DFT (r2SCAN) run on manganese aluminum silicide MnAlSi [Fdd2, #43] finished: volume per atom = 12.4 Å3/atom
DFT (r2SCAN) run on Mg₂Sc₆CO [Fm3̄m, #225] finished: volume per atom = 18.8 Å3/atom
DFT (r2SCAN) run on calcium copper platinum oxide Ca₇CuPt₂O₁₂ [C2, #5] finished: volume per atom = 12.6 Å3/atom; vs experimental value: volume = 12.37 Å³/atom (diffraction)
MS-PBEl run on intermetallic Ti₃Rh [Pm3̄n, #223] finished: volume per atom = 15.7 Å3/atom
DFT (r2SCAN) run on lanthanum nickel sulfide La₂NiS [Cmcm, #63] finished: volume per atom = 24.8 Å3/atom
r2SCAN+rVV10 run on Tl3Pr2NdTe6 [C2/m] finished: volume per atom = 36.2 Å3/atom
r2SCAN+rVV10 run on Sr₂CO₄ [Pnma, #62] finished: volume per atom = 11.9 Å3/atom
DFT (r2SCAN) run on In₂LiAsO₆ [R3, #146] finished: volume per atom = 11.1 Å3/atom